* CsCl-type TlCl: rev-vdW-DF2 bulk modulus B 27 GPa; vs lab value: bulk modulus = 23.5 GPa
* N3 W2 in Cm: r2SCAN meta-GGA bulk modulus B 287 GPa
* MoPd6Zn in P4/mmm: r2SCAN meta-GGA bulk modulus B 192 GPa
* Sc2MgH2 in I4/mmm: r2SCAN meta-GGA bulk modulus B 65 GPa
* Y4CoSe3 in P2/c: r2SCAN meta-GGA bulk modulus B 69 GPa
* CaMo(BO3)2 in C2/c: r2SCAN+U bulk modulus B 120 GPa
* B2 V1 W2 in P4/mbm: r2SCAN meta-GGA bulk modulus B 334 GPa
* Cu3 Sb4 V2 in P6_3/mmc: r2SCAN meta-GGA bulk modulus B 97 GPa
* In1 La1 Pd1 Pt1 in P-3m1: r2SCAN meta-GGA bulk modulus B 95 GPa
* Ga12 Pt7 Sr2 in P-6: r2SCAN meta-GGA bulk modulus B 117 GPa
* GaAl7P8 in F-43m: r2SCAN+rVV10 bulk modulus B 92 GPa
* Mn1 Nb5 in Cmmm: DFT (PBEsol) bulk modulus B 195 GPa
* Al2 Cl8 Yb1 in I4_1/acd: r2SCAN+rVV10 bulk modulus B 16 GPa
* HfFe6Sn6 in P6/mmm: r2SCAN meta-GGA bulk modulus B 114 GPa
* Ag4 Sr3 Zn2 in C2/m: r2SCAN meta-GGA bulk modulus B 41 GPa
* Sr2Rh6P5 in I4/mmm: r2SCAN meta-GGA bulk modulus B 109 GPa
* Cl1 Co2 H3 O3 in C2/m: r2SCAN+U bulk modulus B 60 GPa
* Cu5 Rh1 Zr6 in Cmmm: r2SCAN meta-GGA bulk modulus B 131 GPa
* Ag2 Ca1 F8 Ge1 in P2/m: r2SCAN meta-GGA bulk modulus B 32 GPa
* TaMnP in Pnma: r2SCAN meta-GGA bulk modulus B 200 GPa
* Au2 La5 O2 in Fmmm: r2SCAN+rVV10 bulk modulus B 73 GPa
* Ca2 Cr1 Nb1 O6 in P2_1/c: r2SCAN+U bulk modulus B 182 GPa
* Ca1 O8 Sc4 Sr1 in F-43m: MACE-MPA-0+D3(BJ) (machine-learned potential) bulk modulus B 132 GPa
* Br5 I1 Na2 Pt1 in P1: PET-MAD-S 1.6+D3(BJ) (machine-learned potential) bulk modulus B 18 GPa
* alpha-O, initial symmetry C2/m: r2SCAN+D3(BJ) bulk modulus B 4 GPa; vs lab value: bulk modulus = 3.6 GPa (at 8 K, from the isothermal compressibility)
* Pd2Si in I4/mmm: r2SCAN meta-GGA bulk modulus B 176 GPa
* Bi1 Ge2 La4 in I-42d: r2SCAN meta-GGA bulk modulus B 48 GPa
* Ga5 Mg6 Zn1 in Cmmm: r2SCAN meta-GGA bulk modulus B 56 GPa
* Ge4 La2 Rh3 Sc1 in P-4m2: r2SCAN meta-GGA bulk modulus B 118 GPa
* WMoPt2 in Cmmm: r2SCAN meta-GGA bulk modulus B 307 GPa
* Al1 Bi1 Ca2 Mn5 O16 Pb1 in Pm: r2SCAN+U+rVV10 bulk modulus B 112 GPa
* C2 Ga1 Si1 Ta4 in P-6m2: r2SCAN meta-GGA bulk modulus B 220 GPa